PBEsol+DMFT gives ordered Ta$_{1.5}$Nb$_{2.5}$N$_3$ (Amm2, #38) an electronic specific heat coefficient C$_{el}$/T of 6.993 mJ/(mol K²).
DFT-r2SCAN gives Ca$_3$Al$_2$N$_4$ (Pnna, #52) a 50 K vibrational entropy of 7.2 J/(mol K), a 100 K vibrational entropy of 34.2 J/(mol K), a 200 K vibrational entropy of 100.8 J/(mol K), a 298 K vibrational entropy of 160.2 J/(mol K), a 600 K vibrational entropy of 293.4 J/(mol K) and a 1000 K vibrational entropy of 401.4 J/(mol K).
DFT-r2SCAN gives Sc2Co5GeB2 (P4/mbm) a convex hull distance ΔE$_{hull}$ of 22 meV/atom, an E$_{coh}$ of 5.26 eV per atom, a DOS at E$_F$ of 0.26 per eV per atom, a Sommerfeld constant without mass enhancement of 6.0 mJ/(mol K²) and a mass density of 7.21 g/cm³.
r²SCAN+rVV10 gives La3CoSb (Pnma) a convex hull distance ΔE$_{hull}$ of 11 meV/atom, an E$_{coh}$ of 4.77 eV per atom, a DOS at E$_F$ of 0.51 per eV per atom, a Sommerfeld constant without mass enhancement of 6.00 mJ/(mol K²), a mass density of 6.79 g/cm³ and a formation energy with SOC of -0.671 eV per atom.
PBEsol+DMFT at 600 K predicts that NiOsO$_4$ (Cmmm, #65) has a minimum of the magnetic-ion character at the VBM and at the CBM (DMFT, 0 if gapless or if the gap is set by a wide band) of 0.00 % and an electronic heat capacity coefficient by DMFT of 20.88 mJ/(mol K²).
DFT-PBEsol gives pyrite-type ruthenium ditelluride (RuTe2) (at 1 GPa) a lowest optical phonon frequency at Γ (imaginary shown as negative) of 100.8 cm-1, an average linear thermal expansion coefficient at 300 K of 6.683 ppm/°C, a mode-averaged Grüneisen parameter at T = 300 K of 1.526, a constant-pressure heat capacity (Cp) at 300 K of 71.34 J/(mol K) and an entropy at 298.15 K of 96.09 J/(mol K). Experiment gives RuTe2 (Pa-3) at ambient pressure a heat capacity of 72.42 J/(mol K) (powder, 298.15 K, adiabatic calorimetry) and a standard entropy of 94.95 J/(mol K) (powder, 298.15 K, adiabatic calorimetry).
r²SCAN+U predicts that NiMoF$_6$ (R-3, #148) has a 50 K vibrational entropy of 12.8 J/(mol K), a 100 K vibrational entropy of 49.6 J/(mol K), a 200 K vibrational entropy of 126.4 J/(mol K), a 298 K vibrational entropy of 188.0 J/(mol K), a 600 K vibrational entropy of 314.4 J/(mol K) and a 1000 K vibrational entropy of 412.8 J/(mol K).
r²SCAN+rVV10 gives BaYbMgAs$_2$ (Cmc2$_1$, #36) a convex hull distance ΔE$_{hull}$ of 0.0 meV/atom, an E$_{coh}$ of 3.80 eV per atom, a DOS at E$_F$ of 0.30 per eV per atom, a Sommerfeld constant without mass enhancement of 3.50 mJ/(mol K²), a mass density of 5.89 g/cm³ and a formation energy with SOC of -1.309 eV per atom.
r²SCAN+rVV10 gives a-HfSiYO$_x$ (Hf:Si:Y = 82:13:5) (remark: a learned potential made the glass) a vibrational entropy S$_{vib}$ at 300 K of 2.37 k_B per atom and a zero-point vibrational energy of 71.8 meV/atom.
DFT-r2SCAN predicts that ordered Hf$_{0.25}$Zr$_{0.75}$Co (Pmmm, #47) has a convex hull distance ΔE$_{hull}$ of 2 meV/atom, an E$_{coh}$ of 5.63 eV per atom, a DOS at E$_F$ of 0.50 per eV per atom, a Sommerfeld constant without mass enhancement of 2.36 mJ/(mol K²), a mass density of 8.72 g/cm³ and a formation energy with SOC of -0.343 eV per atom.
DFT-r2SCAN gives Y$_2$Pd$_6$Si (Fm-3m, #225) a convex hull distance ΔE$_{hull}$ of 51 meV/atom, an E$_{coh}$ of 5.06 eV per atom, a DOS at E$_F$ of 0.37 per eV per atom, a Sommerfeld constant without mass enhancement of 7.83 mJ/(mol K²) and a mass density of 8.85 g/cm³.
DFT-r2SCAN gives BaMgZn (C2/m, #12) a convex hull distance ΔE$_{hull}$ of 30 meV/atom, an E$_{coh}$ of 1.87 eV per atom, a DOS at E$_F$ of 0.84 per eV per atom, a Sommerfeld constant without mass enhancement of 5.94 mJ/(mol K²) and a mass density of 3.92 g/cm³.
DFT-r2SCAN predicts that Ca$_2$Pt$_5$P$_2$ (P4/mmm, #123) has a convex hull distance ΔE$_{hull}$ of 86 meV/atom, an E$_{coh}$ of 5.31 eV per atom, a DOS at E$_F$ of 0.26 per eV per atom, a Sommerfeld constant without mass enhancement of 5.49 mJ/(mol K²), a mass density of 12.42 g/cm³ and a formation energy with SOC of -0.896 eV per atom.
PET-OMAD-S (machine-learned potential) predicts that anti-CdI2-type Ti2O (P-3m1) has a lowest optical phonon frequency at Γ (imaginary shown as negative) of 180.4 cm-1, an average linear thermal expansion coefficient at 300 K of 8.772 ppm/°C, a linear thermal expansion coefficient perpendicular to the c axis at 300 K of 8.981 ppm/°C, a c-axis coefficient of thermal expansion (CTE) at 300 K of 8.353 ppm/°C, a mode-averaged Grüneisen parameter at T = 300 K of 1.653 and a constant-pressure heat capacity (Cp) at 300 K of 62.04 J/(mol K).
DFT-r2SCAN predicts that Ni7GaSb2 (I4/mmm) has a convex hull distance ΔE$_{hull}$ of 79 meV/atom, an E$_{coh}$ of 4.18 eV per atom, a DOS at E$_F$ of 0.53 per eV per atom, a Sommerfeld constant without mass enhancement of 12.6 mJ/(mol K²), a mass density of 8.77 g/cm³ and a formation energy with SOC of -0.132 eV per atom.
r²SCAN+DMFT at 600 K with a fixed double counting predicts that VAl (Cmmm, #65) has a minimum of the magnetic-ion character at the VBM and at the CBM (DMFT, 0 if gapless or if the gap is set by a wide band) of 0.00 % and an electronic heat capacity coefficient by DMFT of 3.74 mJ/(mol K²).